Calculated properties

1. CoPd6Cu (space group Fm-3m): r2SCAN meta-GGA nearest-neighbour Co–Pd distance 2.72 Å, nearest-neighbour Pd–Cu distance 2.72 Å
2. Ca3Cu2Ga4 (space group C2/m): r2SCAN meta-GGA (remark: metallic, and in good metals electrons carry most of the heat) B/G ratio 1.51, longitudinal sound velocity vL 4.56 km s⁻¹, vt 2.70 km s⁻¹, mean sound velocity vm 2.99 km s⁻¹, θD 326 K, minimal lattice thermal conductivity (k_min) 0.74 W/mK
3. Ti4GeN2S (space group P-6m2): r2SCAN meta-GGA average QTAIM atomic volume of Ti 9.0 Å3, average QTAIM atomic volume of Ge 21.7 Å3, average QTAIM atomic volume of N 11.8 Å3, average QTAIM atomic volume of S 18.4 Å3
4. scheelite EuVO4, at 600 K: r2SCAN meta-GGA phonon thermal conductivity in the a direction inside one 100 nm grain 2.9 W/mK, intragrain lattice thermal conductivity along b for a grain size of 100 nm 2.9 W/mK, c-axis lattice thermal conductivity of a single 100 nm grain 2.4 W/mK
5. LaPdPtIn (space group P-6m2): r2SCAN meta-GGA bulk modulus K 98 GPa
6. ZnSnP14 (space group Pnma), V(P), site 8d at 0.14 0.05 0.12, in the growth that favours it most: r²SCAN with HSE06 band edges (remark: further charges may be stable) charge-state +1 formation energy (EF at the VB maximum) 0.80 eV, charge-state 0 formation energy (EF at the VB maximum) 2.18 eV, charge-state -1 formation energy (EF at the VB maximum) 2.82 eV
7. Sc6AuIn5 (space group Cmmm): r2SCAN meta-GGA Neel temperature 146 K, mean-field transition temperature TMF 208 K, Curie-Weiss temperature θCW 156 K, magnon bandwidth W 522 meV
8. Sr2PdPt3Al4 (space group P-4m2): r2SCAN meta-GGA phonon energy at which the cumulative resistivity at 77 K reaches 50% of its total 7.8 meV
9. CaPd (space group Pnma): r2SCAN meta-GGA bandwidth of hyperbolic dispersion 0.00 eV, ⟨ε2^inter⟩ (800–2500 nm) 38
10. TeS (space group P1): r²SCAN+rVV10 bulk modulus K 21 GPa
11. PuMnGe (space group P63/mmc): r2SCAN meta-GGA average QTAIM atomic volume of Pu 20.9 Å3, average QTAIM atomic volume of Mn 15.1 Å3, average QTAIM atomic volume of Ge 22.6 Å3
12. Mg2CdZn2Se5 (space group Imm2), (1 0 0) surface plane, outermost layer Mg2CdZn2Se5, subsurface Mg2CdZn2Se5, from the bulk band edges: r²SCAN+rVV10 surface IP 5.9 eV
13. Ti2Pd9Bi (space group P4/mmm): r2SCAN meta-GGA DOS at the Fermi level (SOC included) 0.37 per eV per atom
14. Rh2O3(II)-type In2O3: r²SCAN+rVV10 bulk modulus K 188 GPa [measured: In2O3 (Ia-3): bulk modulus 184 GPa (powder, synchrotron XRD in diamond anvil cell at room temperature)]
15. Ge4Te2SeS (space group Fmm2): r²SCAN+rVV10 calculated Eg^SOC 0.00 eV
16. C10H18O6 (space group P21/c): r²SCAN+rVV10 formation energy relative to the convex hull 147 meV per atom, cohesive energy per atom 4.48 eV per atom, mass density 1.62 g/cm³
17. cubic YH2(111)/orthorhombic SnS(100): r²SCAN+rVV10 (remark: this method failed a lab check: work of separation) separation work 0.547 J/m2
18. monoclinic wolframite ScNbO4: r2SCAN meta-GGA (remark: without LO-TO splitting) highest-frequency Γ mode without LO–TO splitting 821 cm⁻¹
19. BaV3O8 (space group P21/m): r²SCAN+U mean atomic volume 13 Å³/atom
20. Sr3Ca3Pd4 (space group Amm2): r2SCAN meta-GGA intraband plasma frequency 2.16 eV, Fermi-surface rms average of vF 4.48 ×10⁵ m/s, product of resistivity and mean free path 49.1 ×10⁻¹⁶ Ω m², ωp,min 1.84 eV, largest intraband plasma frequency 2.59 eV, ρλ product along the best axis 35.0 ×10⁻¹⁶ Ω m²
21. FeTiO3 (space group P1): r²SCAN+U average frequency weighted by the Fe partial VDOS 196 cm⁻¹, average frequency weighted by the Ti partial VDOS 320 cm⁻¹, average frequency weighted by the O partial VDOS 432 cm⁻¹
22. PtOF2 (space group Pca21), N(O), in equilibrium with the phases into which the crystal would decompose: r²SCAN+rVV10 with HSE06 band edges charge-state 0 formation energy (EF at the VB maximum) 2.06 eV, charge-state -1 formation energy (EF at the VB maximum) 4.56 eV
23. La2PdCuZn4 (space group Amm2): r2SCAN meta-GGA unscreened plasma energy of the conduction electrons 3.47 eV, minimum principal-axis bare plasma energy ħω_p,min 2.81 eV, energy of the lowest plasmon mode 12.30 eV, quasi-static Q_LSPR (−ε1/ε2) at 633 nm 0.09, absorptance averaged over the solar spectrum in the opaque limit 39 %, visible light transmission (VLT) through a 10 nm film 19 %
24. Zn3AsCl3 (space group Pm): HSE06 hybrid DFT calculated E_gap 2.0 eV
25. SrCeO3 (space group Pnma), (110) surface: r2SCAN meta-GGA surface energy σ 0.9 J/m2
26. Mg3Hg5S5Te3 (space group P3m1): r2SCAN meta-GGA (remark: without LO-TO splitting) highest-frequency Γ mode without LO–TO splitting 359 cm⁻¹
27. U2RuC2 (space group I4/mmm), 99Ru Mössbauer spectrum: r2SCAN meta-GGA δIS (Ru, rel. to Ru metal) -0.05 mm/s, Ru quadrupole coupling constant -1.26 mm/s, EFG Vzz (Ru) -16.3 ×10²¹ V/m², ηQ(Ru) 0.00
28. Ge2TeS (space group P21/m), electrons: r²SCAN with spin–orbit coupling (remark: The undoped crystal's own electrons and holes change the coefficient by 10 μV/K or more up to 10¹⁸ per cm³ at 600 K and up to 10¹⁹ at 900 K, and the second set's often at heavier doping and lower temperature too. Those values, of which some even have their sign reversed, hang on the gap, and on giving electrons and holes the same relaxation time. r2SCAN usually makes a gap too narrow. HSE06 gives these bands a gap of 0.83 eV) thermopower S with 1e+18 carriers/cm³ at 600 K -518 μV K⁻¹, thermopower S with 1e+19 carriers/cm³ at 600 K -370 μV K⁻¹, thermopower S with 1e+20 carriers/cm³ at 600 K -206 μV K⁻¹, thermopower S with 1e+21 carriers/cm³ at 600 K -116 μV K⁻¹
29. CsK3Ag2Sb2 (space group Pm): r2SCAN meta-GGA maximum zone-centre phonon frequency ω_max of the modelled cell 190.1 cm⁻¹, formation energy referenced to the Cmcm phases of K2AgSb and Cs2AgSb 13.38 meV per atom
30. tetragonal In2S3, Sn(In), site 8c at 0 0 0, in the growth that favours it most: r²SCAN with HSE06 band edges (remark: further charges may be stable) charge-state +1 formation energy (EF at the VB maximum) -1.28 eV, charge-state -1 formation energy (EF at the VB maximum) 2.76 eV
31. Mg6GeO8 (space group Fm-3m), at 12 GPa: r2SCAN meta-GGA (remark: without LO-TO splitting) highest-frequency Γ mode without LO–TO splitting 657 cm⁻¹
32. Hf2VB6 (space group P6/mmm): r²SCAN+rVV10 mean atomic volume 9 Å³/atom